DFT results

Ga2MgTe4 (I-4), at 300 kelvin
functional: r2SCAN+rVV10
phonon thermal conductivity: 4.1 W/(m·K)
lattice thermal conductivity κ_pure of isotopically pure material: 4.2 W/(m·K)
κ_ph with boundary scattering for 100 nm grains: 2.3 W/(m·K)
lattice thermal diffusivity: 3.3 mm²/s
heat capacity at constant volume (C_v): 1.24 MJ/(m³ K)
C_v-weighted anharmonic phonon linewidth as % of frequency: 0.88

OSr (P6_3/mmc), -1% equibiaxial strain in (11-20)
functional: DFT-HSE06
calculated VBM–CBM gap: 4.49 eV
measured: unstrained OSr (phase not stated): band gap 5.7 eV (indirect, approximate)

Fe2O5Sr2 (Ima2)
functional: r2SCAN+U
maximum on-site magnetic moment: 3.89 Bohr magnetons
net magnetization: 0.00 T
ferromagnetic stabilization energy relative to the lowest competing magnetic order: -238 meV per magnetic atom
measured: Fe2O5Sr2 (Pnma): ordered moment 4.5 μB (for Fe, 77 K)

orthorhombic ZrGe2(010)/monoclinic Cu2GeSe3(010)
functional: r2SCAN+rVV10
shortest distance across the interface: 2.47 Å
potential step due to the interface dipole: -1.16 eV

BaNa2S4Si (I-42m)
functional: r2SCAN+rVV10
E above hull: 14 meV/atom
atomisation energy per atom: 4.24 eV atom⁻¹
ρ_calc: 2.91 g/cc

Ni5PdTi6 (C2/m)
functional: DFT-r2SCAN
average volume of titanium atoms by Bader partitioning: 10.3 Å^3
average volume of nickel atoms by Bader partitioning: 16.5 Å^3
average volume of palladium atoms by Bader partitioning: 20.2 Å^3

AgAu2Mg4 (R-3m)
functional: DFT-r2SCAN
perceptual lightness L*: 86
color coordinate a*: 8
b* (CIELAB color): 2
colour coordinate C* (CIELAB): 8

Ge2In3 (P321), spin polarisation off
functional: DFT-r2SCAN
calculated VBM–CBM gap: 0.00 eV

ScZr4TiGe4 (P4/m)
functional: DFT-HSE06
volume per atom: 18.9 Å^3/atom

thiospinel MnS4Sc2
functional: DFT-r2SCAN
maximum on-site magnetic moment: 4.23 Bohr magnetons
net magnetization: 0.00 T
ferromagnetic stabilization energy relative to the lowest competing magnetic order: -7 meV per magnetic atom
measured: ordered moment 5.27 μB (cubic spinel, single crystal, for Mn, 1.38 K, single-crystal neutron diffraction refinement)

Hf5MoNi4 (P4/mmm)
functional: DFT-r2SCAN
stiffness matrix element C33: 220.9 GPa
stiffness matrix element C44: 47.95 GPa
polycrystalline Poisson's ratio ν (Hill average): 0.362
polycrystalline P-wave velocity: 4.236 km/s
transverse sound velocity v_t of the polycrystalline aggregate: 1.971 km/s
elastic Debye temperature θ_D: 260.7 K

AlCTi3 (Cmcm)
functional: DFT-r2SCAN
Fermi-level density of states: 0.66 per eV per atom

O2Si (C2/c)
functional: DFT-r2SCAN
conduction-band effective mass along b: 0.56 m0
electron effective mass at 16° from the a axis: 0.57 m0
effective mass of electrons at an angle of 16° to the normal of the ab plane: 0.59 m0
measured: O2Si (amorphous): electron mass 0.5 m_e (film, tunnelling effective mass, thermally grown thin oxide, Fowler-Nordheim tunnelling)

Cs4Pt2S2SeTe (Cm)
functional: DFT-HSE06
calculated VBM–CBM gap: 2.08 eV

CrB-type ScSi (Cmcm), external pressure of 7.5 GPa
functional: PET-OMat-S (machine-learned potential)
remark: without LO-TO splitting
ω_max(Γ): 420 cm-1

a-Ti62Zn12N26 (at.%)
functional: DFT-r2SCAN
remark: a learned potential made the glass; some cells are partly ordered; this method failed its lab check
total thermal conductivity at 600 K: 7.00 W/(m·K)

BaMnRhAs2 (I-4m2)
functional: DFT-r2SCAN
max. atomic-sphere spin moment m_s: 3.56 Bohr magnetons

Ag2AsPSe4 (P1)
functional: DFT-HSE06
calculated E_g (direct): 2.30 eV
calculated SOC-corrected band gap: 2.14 eV

CrPSe3 (P2_1/m)
functional: r2SCAN+rVV10 shifted to the HSE06 gap
calculated absorption onset energy minus bandgap: 0.15 eV
direct absorption edge (α = 10 μm⁻¹): 1.53 eV
α_dir(589 nm): 29 per μm
ideal solar cell efficiency for a 0.5 μm thick absorber with direct absorption only: 25.9 %

Bi2NiPdSr (P2_1/m)
functional: DFT-r2SCAN
per-atom electron population of the occupied Bi(6p) states: 3.7
centre of gravity of the occupied Bi 6p states with respect to the Fermi energy: -3.05 eV

Rb2KTl3Cl6 (C2/m)
functional: r2SCAN+rVV10
per-atom electron population of the occupied Rb(4p) states: 6.0
VBM-referenced center of mass of the occupied Rb 4p partial DOS: -9.02 eV
per-atom electron population of the occupied K(3p) states: 6.0
VBM-referenced center of mass of the occupied K 3p partial DOS: -11.75 eV
per-atom electron population of the occupied Tl(6s) states: 1.9
VBM-referenced center of mass of the occupied Tl 6s partial DOS: -2.87 eV

michenerite (BiPdTe)
functional: r2SCAN+rVV10
per-atom electron population of the occupied Te(5s) states: 1.8
centre of gravity of the occupied Te 5s states with respect to the Fermi energy: -11.71 eV
per-atom electron population of the occupied Te(5p) states: 4.2
centre of gravity of the occupied Te 5p states with respect to the Fermi energy: -3.41 eV

CdGe2NiO6 (C2/c)
functional: r2SCAN+U shifted to the HSE06 gap
direct absorption edge (α = 1 μm⁻¹): 4.12 eV
calculated absorption onset energy minus bandgap: 0.78 eV
direct absorption edge (α = 10 μm⁻¹): 4.98 eV
α_dir(589 nm): 0.00 per μm
ideal solar cell efficiency for a 0.5 μm thick absorber with direct absorption only: 0.2 %

H6K2O10SeTe (C2/c)
functional: DFT-r2SCAN
elastic constant C11: 52.5 GPa
elastic constant C12: 14.8 GPa
elastic constant C13: 22.4 GPa
elastic constant C22: 41.5 GPa
elastic constant C23: 20.5 GPa
elastic constant C33: 33.9 GPa